MnNiGd2Ca2O8 [Cm] | HSE06 | computed smallest direct gap: 2.79 eV
CdZn3S3Se [P3m1], neutral S vacancy (site 3 of 6), 48-atom cell, from the pure elements | PBEsol | formation energy E_f: 3.40 eV
Bi2InAu4Sb [I4/mmm], 121Sb Mössbauer parameters | r²SCAN+rVV10 | isomer shift at Sb nuclei (InSb standard): -2.06 mm/s | Sb quadrupole coupling constant: -2.22 mm/s | electric field gradient V_zz at Sb: 5.07 ×10²¹ V/m² | asymmetry parameter η of the Sb EFG tensor: 0.01
Bi2Te3-type indium sesquitelluride, at 2 GPa | rVV10 | cell volume per atom: 30.7 Å^3/atom; vs experiment: In2Te3 (F-43m) at ambient pressure: volume = 35.18 Å³/atom (diffraction)